{"compound": "Sb16Te3", "space_group": "R-3m", "system": "(10-119) surface, ending in Sb16Te3 over Sb16Te3", "method": "r2SCAN+rVV10", "vacuum work function [eV]": 4.3}
{"compound": "MnCoRhGe", "space_group": "F-43m", "method": "r2SCAN+SOC", "total spin magnetisation (μ₀M_spin) [T]": 1.15, "lab value": "saturation moment per atom 1.225 μB (LiMgPdSn-type (Y-type) cubic Heusler, 5 K, vibrating sample magnetometry up to 50 kOe)"}
{"compound": "orthorhombic La₂MnGe₄", "space_group": "No. 38", "method": "r²SCAN", "electric field gradient (EFG) V_zz at manganese nuclei [×10²¹ V/m²]": -1.81, "manganese electric field gradient (EFG) asymmetry parameter": 0.30, "abs(C_Q) for Mn [MHz]": 14.4, "highest NQR transition frequency for Mn [MHz]": 4.25}
{"compound": "pyrochlore holmium titanate", "method": "r²SCAN", "stiffness coefficient c11 [GPa]": 374, "stiffness coefficient c12 [GPa]": 128, "stiffness coefficient c44 [GPa]": 108, "lab value": "C11 348.4 GPa (single crystal, resonant ultrasound spectroscopy), C12 116.1 GPa (single crystal, resonant ultrasound spectroscopy), C44 97.65 GPa (single crystal, resonant ultrasound spectroscopy)"}
{"compound": "tetragonal Ni₅ZnS", "space_group": "No. 123", "method": "r²SCAN", "unscreened intraband plasma energy [eV]": 2.54, "unscreened plasma energy (minimum over polarisation directions) [eV]": 2.34, "lowest plasmon frequency [eV]": 16.73, "plasmonic FOM (−Re ε/Im ε) at 633 nm": 0.45, "solar absorptivity of the opaque material [%]": 34, "daylight transmittance of a 10 nm film [%]": 22}
{"compound": "tetragonal AuInGeS₄", "space_group": "No. 82", "method": "GAM", "E_form [eV/atom]": -0.3}
{"compound": "orthorhombic La₃CuO", "space_group": "No. 63", "method": "r²SCAN", "volume per atom [Å³ per atom]": 24}
{"compound": "orthorhombic ordered Hg₀.₅Zn₀.₅Te", "space_group": "No. 31", "system": "conduction-band electrons", "method": "HSE06+SOC", "(PF/τ)_max (300 K) [×10¹⁰ W/(m K² s)]": 0.95, "(PF/τ)_max (600 K) [×10¹⁰ W/(m K² s)]": 2.6, "(PF/τ)_max (900 K) [×10¹⁰ W/(m K² s)]": 4.8}
{"compound": "Ca2Ta2O7", "space_group": "C2/m", "system": "electrons", "method": "r2SCAN+SOC", "Seebeck coefficient at 600 K and a carrier concentration of 1e+18 cm⁻³ [μV/K]": -782, "Seebeck coefficient at 600 K and a carrier concentration of 1e+19 cm⁻³ [μV/K]": -583, "Seebeck coefficient at 600 K and a carrier concentration of 1e+20 cm⁻³ [μV/K]": -384, "Seebeck coefficient at 600 K and a carrier concentration of 1e+21 cm⁻³ [μV/K]": -180}
{"compound": "tetragonal ordered Mg₀.₅Zn₀.₅Se", "space_group": "No. 122", "system": "Se vacancy, in the growth that favours it most", "method": "r2SCAN+rVV10 with HSE06 band edges", "E_f(q = +2, E_F = E_VBM) [eV]": -0.63, "E_f(q = +1, E_F = E_VBM) [eV]": 1.10, "E_f(q = 0, E_F = E_VBM) [eV]": 2.49, "E_f(q = -1, E_F = E_VBM) [eV]": 5.36, "E_f(q = -2, E_F = E_VBM) [eV]": 8.68}
{"compound": "cubic ordered Ti₃Al₀.₅Ga₀.₅C", "space_group": "No. 225", "method": "HSE06", "DOS within ~0.4 eV of E_F [states/eV per atom]": 0.442}
{"compound": "Ta4SeS", "space_group": "P4mm", "method": "vdW-DF-cx", "E_form [eV/atom]": -0.6}
{"compound": "tetragonal HfTi₂Ru", "space_group": "No. 123", "method": "r²SCAN", "density of states at the Fermi energy including spin-orbit interaction [per eV per atom]": 0.96, "spin-orbit-corrected cohesive energy E_coh [eV/atom]": 5.72}
{"compound": "monoclinic CsLaCoCl₆", "space_group": "No. 5", "method": "r2SCAN+U+rVV10", "hole eff. mass (11° from ab-plane normal) [m₀]": 8.9, "hole mass along the b-axis [m₀]": 13, "m* of holes at 11° from the a-axis [m₀]": 18}
{"compound": "monoclinic ZrO2", "space_group": "P21/c", "system": "Nb on Zr's site next to Sc on Zr's site", "method": "r²SCAN", "trap level E_t − E_v (0/-) [eV]": 3.44, "trap level E_t − E_v (-/2-) [eV]": 3.90}
{"compound": "Heusler FeCo₂In", "method": "PET-OMat-S (machine-learned potential)", "volume per atom [Å³ per atom]": 13, "lab value": "volume 11.67 Å³/atom (diffraction)"}